DFT results

Within self-consistent phonons (a learned potential corrected by r²SCAN, on DFT's structure as the potential relaxed it when warm), Tl2PbO4 (space group Fd-3m) (temperature: 300) is found to have a SCPH vibrational entropy S_vib at 300 K (r2SCAN-corrected potential) of 213.5 J/(mol K), a temperature above which the structure is dynamically stable by SCPH with a machine-learning potential corrected to r2SCAN of 0.0 K and an anharmonicity measure σ^A at 300 K without zero-point motion (SCPH, r2SCAN-corrected potential) of 0.33. orthorhombic CdMg2S3 (space group Cmc21) (temperature: 300) was studied in self-consistent phonons (a learned potential corrected by r²SCAN+rVV10, on DFT's structure as the potential relaxed it when warm), where its SCPH vibrational entropy S_vib at 300 K (r2SCAN-corrected potential) equals 171.0 J/(mol K), its temperature above which the structure is dynamically stable by SCPH with a machine-learning potential corrected to r2SCAN equals 0.0 K and its anharmonicity measure σ^A at 300 K without zero-point motion (SCPH, r2SCAN-corrected potential) equals 0.22. orthorhombic AgCa2N (space group Cmcm) (temperature: 300) was studied in self-consistent phonons (a learned potential corrected by r²SCAN, on DFT's structure as the potential relaxed it when warm), where its SCPH vibrational entropy S_vib at 300 K (r2SCAN-corrected potential) equals 126.4 J/(mol K), its temperature above which the structure is dynamically stable by SCPH with a machine-learning potential corrected to r2SCAN equals 50 K and its anharmonicity measure σ^A at 300 K without zero-point motion (SCPH, r2SCAN-corrected potential) equals 0.26. Within self-consistent phonons (a learned potential corrected by r²SCAN+rVV10, on DFT's structure as the potential relaxed it when warm), AgZnInTe3 (space group Cm) is found to have a SCPH vibrational entropy S_vib at 300 K (r2SCAN-corrected potential) of 272.4 J/(mol K), a vibrational contribution to the free energy at 300 K by SCPH with an interatomic potential corrected to the r2SCAN level of -61.2 meV atom⁻¹, a SCPH atomic volume at 300 K using an r2SCAN-corrected potential of 31.82 Å^3/atom and an anharmonicity score σ^A at 300 K from SCPH using an r2SCAN+rVV10-corrected MLIP of 0.283. cubic Co7Si6Ti4 (space group Im-3m) (temperature: 300) was studied in self-consistent phonons (a learned potential corrected by r²SCAN, on DFT's structure as the potential relaxed it when warm), where its SCPH vibrational entropy S_vib at 300 K (r2SCAN-corrected potential) equals 372 J/(mol K), its temperature above which the structure is dynamically stable by SCPH with a machine-learning potential corrected to r2SCAN equals 0.0 K and its anharmonicity measure σ^A at 300 K without zero-point motion (SCPH, r2SCAN-corrected potential) equals 0.14. Within self-consistent phonons (a learned potential corrected by r²SCAN+rVV10, on DFT's structure as the potential relaxed it when warm), orthorhombic GeIrSe (space group Pbca) is found to have a SCPH vibrational entropy S_vib at 300 K (r2SCAN-corrected potential) of 90.3 J/(mol K), a vibrational contribution to the free energy at 300 K by SCPH with an interatomic potential corrected to the r2SCAN level of -10.4 meV atom⁻¹, a SCPH atomic volume at 300 K using an r2SCAN-corrected potential of 17.83 Å^3/atom and an anharmonicity score σ^A at 300 K from SCPH using an r2SCAN+rVV10-corrected MLIP of 0.14. Within self-consistent phonons (a learned potential corrected by r²SCAN, on DFT's structure as the potential relaxed it when warm), tetragonal Cu2H2Pt3Zn (space group P4/mmm) (temperature: 300) is found to have a SCPH vibrational entropy S_vib at 300 K (r2SCAN-corrected potential) of 245.6 J/(mol K), a temperature above which the structure is dynamically stable by SCPH with a machine-learning potential corrected to r2SCAN of 0.0 K and an anharmonicity measure σ^A at 300 K without zero-point motion (SCPH, r2SCAN-corrected potential) of 0.35. trigonal Ag2Cd3I18Mg5 (space group P321) (temperature: 300) was studied in self-consistent phonons (a learned potential corrected by r²SCAN+rVV10, on DFT's structure as the potential relaxed it when warm), where its SCPH vibrational entropy S_vib at 300 K (r2SCAN-corrected potential) equals 1344 J/(mol K) and its anharmonicity measure σ^A at 300 K without zero-point motion (SCPH, r2SCAN-corrected potential) equals 0.36. Within self-consistent phonons (a learned potential corrected by r²SCAN, on DFT's structure as the potential relaxed it when warm), CrB-type yttrium monosilicide (YSi) (temperature: 300) is found to have a SCPH vibrational entropy S_vib at 300 K (r2SCAN-corrected potential) of 56.0 J/(mol K), a temperature above which the structure is dynamically stable by SCPH with a machine-learning potential corrected to r2SCAN of 0.0 K and an anharmonicity measure σ^A at 300 K without zero-point motion (SCPH, r2SCAN-corrected potential) of 0.15. tetragonal N4Nb5 (space group I4/m) (temperature: 300) was studied in self-consistent phonons (a learned potential corrected by r²SCAN, on DFT's structure as the potential relaxed it when warm), where its SCPH vibrational entropy S_vib at 300 K (r2SCAN-corrected potential) equals 194.4 J/(mol K), its temperature above which the structure is dynamically stable by SCPH with a machine-learning potential corrected to r2SCAN equals 0.0 K and its anharmonicity measure σ^A at 300 K without zero-point motion (SCPH, r2SCAN-corrected potential) equals 0.19. Within self-consistent phonons (a learned potential corrected by r²SCAN, on DFT's structure as the potential relaxed it when warm), rhombohedral KNbS2 (space group R3m) is found to have a SCPH vibrational entropy S_vib at 300 K (r2SCAN-corrected potential) of 104.0 J/(mol K), a vibrational contribution to the free energy at 300 K by SCPH with an interatomic potential corrected to the r2SCAN level of 5.2 meV atom⁻¹, a SCPH atomic volume at 300 K using an r2SCAN-corrected potential of 20.36 Å^3/atom and a SCPH anharmonicity parameter σ at T = 300 K with an interatomic potential corrected to the r2SCAN level of 0.16. In experiments on KNbS2 (P63/mmc), the volume is 19.65 Å³/atom (diffraction). Within self-consistent phonons (a learned potential corrected by r²SCAN, on DFT's structure as the potential relaxed it when warm), Sr2Nb5O9 (space group P4/mmm) (temperature: 300) is found to have a SCPH vibrational entropy S_vib at 300 K (r2SCAN-corrected potential) of 350 J/(mol K) and an anharmonicity measure σ^A at 300 K without zero-point motion (SCPH, r2SCAN-corrected potential) of 0.18.